Simulation summary

A nanosheet of SnPtS4 in P2/m (N = 2 layers) was studied in PBE+D3(BJ), where its energy of cleavage equals 0.44 J/m2. Within PBEsol, In2AlSb3 in I-4m2 is found to have a stiffness matrix element C33 of 65.98 GPa, a stiffness matrix element C44 of 29.97 GPa, a VRH Poisson's ratio of 0.285, an estimated Vickers hardness (empirical correlation) of 3.508 GPa, a polycrystalline longitudinal sound velocity of 3.833 km/s and a vt (polycrystal) of 2.103 km/s. rock-salt ScP in Fm-3m was studied in r2SCAN, where its minimum over directions of the r2SCAN phonon-limited resistivity ρ at room temperature equals 15.60 μΩ-cm, its maximum-to-minimum directional resistivity ratio from the r²SCAN functional equals 1, its electrical resistivity due to phonon scattering at 77 K, calculated with Ziman's formula and the r2SCAN functional equals 0.90 μΩ-cm, its temperature coefficient of resistivity (TCR) due to electron-phonon scattering at room temperature equals 0.43 % per K, its electron transport lifetime τtr at room temperature (Drude model, r2SCAN) equals 43.0 fs and its plasma energy ħω_p (r2SCAN) equals 2.70 eV. Within r2SCAN, RbBe2F5 in P31m is found to have a total magnetic moment per atom of 0.00 μB per atom. barium diazenide in C2/c (wavelength: 633, thickness: 10) was studied in r2SCAN+rVV10, where its minimum ħω_p over polarizations equals 1.84 eV, its transparency bandwidth above the lowest plasmon energy equals 0.18 eV, its R(633 nm) equals 60 %, its quasi-static Q_LSPR (−ε1/ε2) at 633 nm equals 3.26, its CIELAB L* equals 81 and its a* (+ red, − green) equals -6. SnGe5Te3 in P3m1 was studied in r2SCAN+rVV10, where its volume equals 25.2 Å3/atom. SiO2 in I41/amd was studied in PBEsol, where its Voigt–Reuss–Hill shear modulus equals 158.2 GPa, its E_VRH equals 388.5 GPa, its energy difference ΔE vs. the rutile-type polymorph equals 65.90 meV atom⁻¹, its VRH Poisson's ratio equals 0.227 and its polycrystalline longitudinal sound velocity equals 10.76 km/s. Experimentally, SiO2 (amorphous) has a longitudinal speed of sound of 5.93 km/s. Experimentally, SiO2 (amorphous, fused quartz) has a Young's modulus of 73 GPa. Experimentally, SiO2 (amorphous, silica glass) has a shear modulus of 31.2 GPa. Experimentally, SiO2 (amorphous, vitreous) has a Poisson's ratio of 0.17 (298 K). Within r2SCAN, PrCoSi in P4/nmm is found to have a ρ_calc of 6.47 g/cm^3, a formation energy ΔEcp relative to the most competing phases of -62 meV atom⁻¹ and a density of states at the Fermi level of 0.31 per eV per atom. olivine-type Mn2SiS4 was studied in r2SCAN, where its total magnetic moment per atom equals 0.00 μB per atom. Within r2SCAN, RuNbO4 in Pc is found to have a ρ_calc of 4.68 g/cm^3 and a crystal binding energy relative to isolated atoms of 5.93 eV per atom. Within r2SCAN, rock-salt scandium monosulphide is found to have an electrical resistivity at 300 K of 34.1 μΩ-cm. Measurements on it find a resistivity of 20 μΩ cm (300 K). Within PBE+D3(BJ), LuAg in Pm-3m is found to have an electronic DOS in a window of about ±0.2 eV centered on the Fermi energy of 0.542 states/eV per atom, a Fermi velocity averaged over the Fermi surface of 6.174 10⁵ m/s, an orientationally averaged unscreened plasma frequency of 5.298 eV and a bulk resistivity × MFP, directional mean of 12.17 10⁻¹⁶ Ω m². Li2CdGe(110) surface in F-43m was studied in r2SCAN, where its work function Φ equals 2.08 eV. Within r2SCAN, skutterudite LaRu4As12 is found to have a total magnetic moment per atom of 0.00 μB per atom. The (110) surface of zinc-blende GaSb in F-43m (11.0 Å film) was studied in LDA, where its surface ionization potential (IP) equals 4.74 eV. Measurements on it find a surface ionisation energy of 4.76 eV (single crystal, (110) face, photoelectric threshold). Within r2SCAN, α-LiBi is found to have an electronic DOS in a window of about ±0.2 eV centered on the Fermi energy of 0.317 states/eV per atom, a Fermi velocity averaged over the Fermi surface of 13.41 10⁵ m/s, a Voigt–Reuss–Hill shear modulus of 14.00 GPa, an E_VRH of 37.41 GPa, a stiffness matrix element C11 of 104.2 GPa and a stiffness matrix element C12 of 9.32 GPa. Within RPBE, PaB12 in Fm-3m (compare: mixture) is found to have a RPBE equilibrium volume of 8.24 Å3/atom and a RPBE enthalpy of formation ΔHf at 0 K of -0.302 eV per atom. Within PET-OMAD-S (machine-learned potential), B1 sodium hydride (under 6 GPa pressure) is found to have a compression modulus of 40 GPa. Experiment gives NaH (Fm-3m) a bulk modulus of 19.4 GPa (powder, high-pressure X-ray diffraction). hexagonal hafnium diboride (under 10 GPa pressure) was studied in PET-MAD-S 1.6 (machine-learned potential) (remark: without LO-TO splitting), where its highest Γ-point phonon frequency equals 843 cm-1. Within PBEsol, LuCoGa5 in P4/mmm is found to have a logarithmically averaged phonon energy ħω_log of 15.5 meV and a λep⟨(ħω)²⟩ of 84 meV². Within MS2, half-Heusler LiMgAs (under 10 GPa pressure) is found to have a volume of 16.8 Å3/atom. Within r2SCAN, Rb2Fe3Si2O9 in P-3m1 (remark: the magnetic order is undecided) is found to have a total magnetic moment per atom of 0.00 μB per atom. Ac2CoMnO6 in C2/m was studied in r2SCAN+U, where its calculated bandgap equals 1.30 eV. Within PBEsol, HfPtSi in F-43m is found to have a stiffness matrix element C44 of 84.44 GPa, a VRH Poisson's ratio of 0.323, a polycrystalline longitudinal sound velocity of 4.718 km/s, a vt (polycrystal) of 2.415 km/s and a Debye temperature from elastic wave velocities of 304.8 K. Y2Cu2Al in Cmmm was studied in r2SCAN, where its total magnetic moment per atom equals 0.00 μB per atom. Within r2SCAN, strontium diazide in Fddd is found to have an εs of 6.1. In the lab, it shows a static permittivity of 8.3. chalcopyrite zinc silicon diphosphide (temperature: 300) was studied in self-consistent phonons (a learned potential corrected by r2SCAN, on DFT's structure as the potential relaxed it when warm), where its lowest static phonon frequency in the supercell at room temperature (SCPH, r2SCAN-corrected potential) equals 66 cm-1, its SCPH static frequency of the lowest cell-doubling phonon at room temperature with an r2SCAN-corrected MLIP equals 87 cm-1, its static frequency of the lowest-lying zone-centre optic mode at room temperature by SCPH with an interatomic potential corrected to the r2SCAN level equals 107 cm-1, its static frequency of the softest zone-centre optic mode, when that mode is polar, from SCPH at room temperature using an r²SCAN-corrected interatomic potential equals 107 cm-1, its anharmonicity score σ^A at room temperature from SCPH using an r2SCAN-corrected MLIP equals 0.18 and its SCPH volume V at room temperature with an interatomic potential corrected to the r2SCAN level equals 19.05 Å3/atom. Within PBEsol, TiRuPtSi2 in I-4m2 is found to have a volume of 14.9 Å3/atom. Within r2SCAN, VNi3B5 in Cmcm is found to have a ρ_calc of 6.59 g/cm^3, a formation energy ΔEcp relative to the most competing phases of 2 meV atom⁻¹, a crystal binding energy relative to isolated atoms of 5.93 eV per atom and a density of states at the Fermi level of 0.40 per eV per atom. rock-salt zinc monoxide (under 12 GPa pressure) was studied in WC, where its calculated lowest direct bandgap equals 2.744 eV. As measured, ZnO (wurtzite, P63mc) at ambient pressure has a band gap of 3.2 eV. Within PBEsol, MgCdZn8Se10 in P3m1 is found to have an average electron effective mass of 0.10 m_0. Ta3Ir3ZnSb2 in Imm2 (temperature: 300) was studied in self-consistent phonons (a learned potential corrected by r2SCAN, on DFT's structure as the potential relaxed it when warm), where its lowest static phonon frequency in the supercell at room temperature (SCPH, r2SCAN-corrected potential) equals 27 cm-1, its SCPH static frequency of the lowest cell-doubling phonon at room temperature with an r2SCAN-corrected MLIP equals 54 cm-1, its static frequency of the lowest-lying zone-centre optic mode at room temperature by SCPH with an interatomic potential corrected to the r2SCAN level equals 98 cm-1, its anharmonicity score σ^A at room temperature from SCPH using an r2SCAN-corrected MLIP equals 0.13, its SCPH volume V at room temperature with an interatomic potential corrected to the r2SCAN level equals 19.29 Å3/atom and its SCPH phonon free energy at room temperature using a machine-learned potential corrected to r2SCAN equals -25.2 meV atom⁻¹.